Computed values

r2SCAN run on stannite-type Cu2CoGeSe4 finished: average volume per atom = 21 A^3/atom
BEEF-vdW run on Pd2Ga (C2/m, No. 12) finished: average volume per atom = 16 A^3/atom; vs measured: Pd2Ga (Pnma): volume = 14.54 Å³/atom (diffraction)
r2SCAN run on BeCdSi2P4 (I-4, No. 82) finished: average volume per atom = 19 A^3/atom
SevenNet-0 (machine-learned potential) run on MgTiFe4 (F-43m, No. 216), +1% uniaxial strain along [111] finished: average volume per atom = 13 A^3/atom